Calculated properties

- Ta3WAl12 (space group Immm), +1% biaxial strain in the (001) plane: PBEsol atomic volume 15.7 Å3/atom
- Sr2SnI6 (space group #12), (001) biaxial strain, ε = -1.5%: rVV10 atomic volume 43.3 Å3/atom
- IrCuAl2 (space group #67), under uniaxial strain of -1.6% in the [010] direction: r2SCAN+D3(BJ) atomic volume 13.0 Å3/atom
- In2Al2N3P (space group Pmm2): r2SCAN atomic volume 14.9 Å3/atom
- KLu2TaO6 (space group #12): r2SCAN atomic volume 13.4 Å3/atom
- Mn2IrB2 (space group #65): HSE06 atomic volume 10.6 Å3/atom
- PtPd2Cd (space group Cmmm): HSE06 atomic volume 15.9 Å3/atom
- K2TlTiBr6 (space group #2): r2SCAN+U+rVV10 atomic volume 34.0 Å3/atom
- Ba2MgAg (space group #63): r2SCAN atomic volume 36.8 Å3/atom
- KV4O10 (space group #63): RPBE (remark: it relaxed far from the starting structure) atomic volume 16.7 Å3/atom; vs lab value: volume 13.26 Å³/atom (diffraction)
- ZrTe (space group P-6m2): PBEsol atomic volume 23.3 Å3/atom; vs lab value: volume 23.63 Å³/atom (diffraction)
- Ba3CuAg (space group C2/m): r2SCAN+rVV10 atomic volume 40.9 Å3/atom